Q: What does r2SCAN+U give for monoclinic ZnCoF4 [C2/c, no. 15]?
A: The largest spin moment within a sphere is 2.64 μB and the best other order less best altermagnet is -0.2 meV per magnetic atom.

Task: estimate the DFT (r2SCAN) result for monoclinic Mg2Si5N8 [Cc, no. 9].
Answer: shear modulus 112 GPa and Young's modulus 274 GPa

Task: estimate the r2SCAN with spin–orbit coupling result for hexagonal CaZnOS [P6_3mc, no. 186].
Answer: valence spin splitting 0.00 meV and conduction spin splitting 0.00 meV

Task: estimate the DFT (r2SCAN) result for orthorhombic Li3CaP2 [Immm, no. 71].
Answer: mean electron effective mass 0.75 electron masses

Q: What does hybrid DFT (HSE06) give for an Y vacancy in 2H-YCuO2 [P6_3/mmc, no. 194]?
A: The transition level above valence band (-2/-3) is 1.07 eV and the transition level below conduction band (-2/-3) is 2.88 eV.

Task: estimate the r2SCAN+rVV10 result for monoclinic Co2Au2Se5 [C2/m, no. 12].
Answer: volume 20.7 Å³ per atom

Q: What does DFT (r2SCAN) give for hexagonal Yb2Ni12As7 [P-6, no. 174]?
A: The mean Bader basin volume (Yb) is 14.5 Å³, the mean Bader basin volume (Ni) is 11.6 Å³ and the mean Bader basin volume (As) is 16.5 Å³.

Q: What does GW (G0W0@HSE06) give for orthorhombic inverse perovskite Ca3SiO [Pnma, no. 62] (at 1.5 GPa)?
A: The calculated smallest direct gap is 0.913 eV.
Experiment gives Ca3SiO (Pnma) at ambient pressure a band gap of 0.87 eV (powder, diffuse reflectance).

Task: estimate the DFT (r2SCAN) result for VRuIr6 [P4/mmm].
Answer: elastic constant (C11) 693 GPa, elastic constant (C12) 140 GPa, elastic constant (C13) 241 GPa, elastic constant (C33) 592 GPa, elastic constant (C44) 273 GPa and elastic constant (C66) 183 GPa

Task: estimate the DFT (r2SCAN) result for rhombohedral Ta2Ru3Sn2 [R3m, no. 160].
Answer: static dielectric constant 49.2

Task: estimate the DFT (r2SCAN) result for trigonal Ba3Zn2In2Ge4 [P-3m1, no. 164].
Answer: mean Bader basin volume (Ba) 28.6 Å³, mean Bader basin volume (Zn) 21.9 Å³, mean Bader basin volume (In) 25.4 Å³ and mean Bader basin volume (Ge) 32.0 Å³

Task: estimate the hybrid DFT (HSE06) result for BaSr2Mn2Si4O14 [C2].
Answer: electronic permittivity 3.17, refractive index 1.78, birefringence 0.091, reflectance below the gap 0.079 and electronic polarisability 29.5 Å³ per formula unit
In the lab, it shows a refractive index of 1.814 (taikanite, at 589 nm, greatest principal value).